triclinic C8H15N5O8 (space group P-1) | r²SCAN+rVV10 | effective mass of electrons at an angle of 12° to the normal of the (100) plane 3.2 mₑ | electron effective mass me* (13° off the b-axis) 8.7 mₑ | effective mass of electrons at an angle of 11° to the normal of the ab plane 34 mₑ
ZrS2Br2, neutral Zr vacancy defect in a sheet, 30-atom cell, from the pure elements | DFT-PBEsol | ΔEf 7.52 eV
tetragonal MnSn4 (space group I4/mmm) | r²SCAN+rVV10 | net spin moment 0.69 μB/atom
CdIn2SnO6 (space group R3), +3% uniaxial strain along [1-100] | DFT (LDA) | theoretical lowest direct bandgap 0.928 eV
Cr3Si-type Ti3Pt, -2% biaxial strain in the (111) plane | PBEsol+DMFT | maximum dynamically screened moment of a d shell in the paramagnetic state 0.189 μ_B | max. instantaneous d moment 1.641 μ_B | mass enhancement factor 1.196
tetragonal Ba3TiO5 (space group I4/mcm), p-type conduction | HSE06 + SOC | maximum power factor divided by relaxation time at 300 K 41 ×10¹⁰ W/(m K² s) | maximum power factor divided by relaxation time at 600 K 74 ×10¹⁰ W/(m K² s) | maximum power factor divided by relaxation time at 900 K 89 ×10¹⁰ W/(m K² s)
rhombohedral Ti3Ru4Zn (space group R-3m), (10-11) surface plane, top layer Ru, then Ti, Ru, Ti, Ru and Ti | DFT-r2SCAN | work function 3.93 eV
orthorhombic KBaI3 (space group Cmcm) | r²SCAN+rVV10 | average QTAIM atomic volume of K 23.8 Å3 | average QTAIM atomic volume of Ba 29.3 Å3 | average QTAIM atomic volume of I 59.5 Å3
amorphous Sn62In38 oxide | r²SCAN+rVV10 (remark: a learned potential made the glass) | Cahill-Watson-Pohl minimum thermal conductivity at T = 300 K 0.93 W/(m·K) | high-T Cahill-Watson-Pohl minimum thermal conductivity 1.0 W/(m·K) | longitudinal elastic wave speed 5.08 km/s | transverse elastic wave velocity 2.58 km/s
tetragonal Ba4HfAs4 (space group P42/nmc), (210) surface plane, top layer Ba (out of BaAs), then As (out of BaAs), Ba (out of BaAs), As (out of BaAs), Ba (out of BaAs), Hf, As (out of BaAs) and BaAs | r²SCAN+rVV10 | scalar surface stress ½ Tr f (positive if tensile) 0.4 N/m
tetragonal BaYMn2O5 (space group P4/nmm) | r²SCAN+U | bulk modulus K 135 GPa
RbCuUTe3 (space group Cmcm) | r²SCAN+rVV10 | E_hull 0.0 meV per atom | cohesive energy Ec 4.03 eV/atom | mass density 6.48 g/cc | spin-orbit-corrected formation energy per atom -0.944 eV/atom
trigonal V6C5(0001)/hexagonal WS2(0001) | r²SCAN+rVV10 | shortest interfacial contact distance 1.66 Å | interfacial dipole 1.05 eV
orthorhombic ScNiRhPt (space group Pmmm) | DFT-r2SCAN | stiffness coefficient c11 267 GPa | stiffness coefficient c12 155 GPa | stiffness coefficient c13 155 GPa | stiffness coefficient c22 263 GPa | stiffness coefficient c23 138 GPa | stiffness coefficient c33 278 GPa
orthorhombic Pb2HgUO8 (space group Pmmm) | DFT-HSE06 | theoretical Eg^dir 1.36 eV
orthorhombic Y4N2S3 (space group Pnnm), native S interstitial, in the growth that favours it most | r²SCAN with HSE06 band edges (remark: further charges may be stable) | formation energy in the 0 charge state with the Fermi level at the valence band maximum 3.02 eV | formation energy in the -1 charge state with the Fermi level at the valence band maximum 4.62 eV | formation energy in the -2 charge state with the Fermi level at the valence band maximum 5.82 eV
triclinic SrAuF6 (space group P-1) | DFT-r2SCAN | E_hull 26 meV per atom | cohesive energy Ec 3.59 eV/atom | mass density 6.24 g/cc | spin-orbit-corrected formation energy per atom -2.299 eV/atom
orthorhombic CoHF3 (space group Pnma) | r²SCAN+U | theoretical Eg^dir 4.10 eV
cubic MnGa4 (space group Im-3m), +2% biaxial strain in the (111) plane | DFT (LDA) | net spin moment 0.00 μB/atom
BaYCo2O5 (space group P4/mmm) | DFT-r2SCAN | lattice parameter a 3.889 Å | lattice parameter c 7.347 Å; vs experiment: a = 3.891, c = 7.499 Å (diffraction)
triclinic Ti2Ta4Nb (space group P-1) | DFT-r2SCAN | Re εr at 633 nm wavelength -4.6 | imaginary part of the relative permittivity at 633 nm 13
CaZrSi2O7 (space group C2), Si vacancy | r²SCAN with HSE06 band edges | emission FWHM at 300 K for electron capture in charge state -3 0.79 eV
tetragonal AuGaSe2 (space group P42/m) | DFT-PBEsol | Debye temperature (elastic) 103.0 K
monoclinic LiAs (space group P21/c) | DFT-r2SCAN | volume per atom 18.1 Å3/atom; vs experiment: volume 18.01 Å³/atom (diffraction)
Cs2Te2 (space group Pbam), temperature: 600, bands: hse06, doping: 21 | Boltzmann transport with scattering in proportion to the density of states (r²SCAN's bands fitted to HSE06's, with spin-orbit coupling) | Seebeck coefficient α with DOS-proportional scattering at an n-type doping level of 10²¹ cm⁻³ and 600 K -67 uV/K | Seebeck coefficient at 600 K and a hole concentration of 10²¹ cm⁻³ with a scattering rate proportional to the density of states 29 uV/K
amorphous In2O3, P on In's site, mean over sites | DFT-HSE06 (remark: this method failed its lab check; a learned potential made the glass; only 1 of 6 sites gave a value) | transition level ε(2+/0) measured from the VBM 2.55 eV
cubic HfZrRuIr (space group F-43m) | DFT-r2SCAN | unsigned on-site spin magnetic moment (Ru, w/ SOC) 0.57 μ_B | unsigned on-site spin magnetic moment (Ir, w/ SOC) 0.29 μ_B | net spin moment with SOC 0.67 μB per formula unit
monoclinic Ni3Sb4 (space group C2/m), at 7.5 GPa | DFT-r2SCAN | average DOS within approximately ±0.2 eV of the Fermi level 0.445 states/eV per atom
orthorhombic Ag2HgSiO4 (space group Fmm2) | HSE06 + SOC | thermopower of the undoped material at 600 K assuming DOS-proportional scattering -918 uV/K | thermopower of the undoped material at 900 K assuming DOS-proportional scattering -610 uV/K
tetragonal LaRu2Sn2 (space group I4/mmm) | DFT-r2SCAN | shortest Ru–Sn distance 2.59 Å | shortest La–Ru distance 3.52 Å
CaGe(SO4)3 (space group R3c), at 300 K | DFT-r2SCAN | frequency ω at which the normalized cumulative κL reaches 50% 48 cm⁻¹
cubic ZnTe(110)/TiO2(110) [P42/mnm] | r²SCAN+rVV10 | work per unit area to separate the interface into two free surfaces 0.201 J m⁻² | shortest interfacial contact distance 2.15 Å | interfacial dipole 0.178 eV